Calculations on cubic trilithium antimonide (at 1.5 GPa) with DFT (r2SCAN) (remark: doubtful) yield a calculated minimum direct band gap of 3.308 eV. When Li3Sb (Fm-3m) is measured, the smallest direct gap is 3.1 eV (film, optical).
With DFT (r2SCAN), we obtain for trigonal Ta8Li8OS15 in P3m1 a heat of formation of -1.5 eV per atom.
With DFT (PBE), we obtain for layered RhLiO2 in R-3m a volume of 10 Å³ per atom.
Calculations on MgCd3Te4 in R3m with hybrid DFT (HSE06) yield a calculated smallest valence-to-conduction band separation at the same k-point of 1.86 eV.
With BLYP, we obtain for zinc blende Si0.5Ge0.5 (+0.5% biaxial strain in the (001) plane) a volume of 23 Å³ per atom.
Calculations on orthorhombic ordered Ta0.5Nb0.5N in Imm2 with DFT (r2SCAN) yield a theoretical density of 11.59 g/cm³, an E_compound − E_competing phases of 20 meV atom⁻¹, an E_coh of 7.32 eV per atom and a density of states at the Fermi level of 0.06 per eV per atom.
With DD-RSH-CAM with spin-orbit coupling, we obtain for orthorhombic Hg3Cs2Se4 in Ibam a calculated lowest direct band-to-band transition energy minus band gap in DD-RSH-CAM of 0.00 eV.
Calculations on tetragonal BPSe4 in I-4 with DFT (PBE) yield an average electron effective mass of 1.02 m0.